First-principles data

r²SCAN+U predicts that the manganese fluoride MnF4 in P-1 has an atomic volume of 11.6 A^3/atom. DFT-PBE gives CsCl-type ZrOs an atomic volume of 17.7 A^3/atom. Experiment gives ZrOs (Pm-3m) a volume of 17.37 Å³/atom (diffraction). DFT (r2SCAN) gives CoNiH2 in R-3m an atomic volume of 6.4 A^3/atom. DFT (r2SCAN) predicts that the potassium hafnium iridium oxide K2HfIrO6 in Fmmm has an atomic volume of 13.8 A^3/atom. DFT (r2SCAN) gives the scandium silver hydride ScAgH in P4/nmm an atomic volume of 13.7 A^3/atom. DFT (r2SCAN) gives MnCu2Zn in Fm-3m an atomic volume of 12.8 A^3/atom. DFT (r2SCAN) gives the Sc-Ru-Sn compound ScRu2Sn in Fm-3m an atomic volume of 16.3 A^3/atom. DFT-PBEsol predicts that the tantalum carbide TaC in P63/mmc has an atomic volume of 10.9 A^3/atom. Experimentally, TaC (Fm-3m) has a volume of 11.04 Å³/atom (diffraction).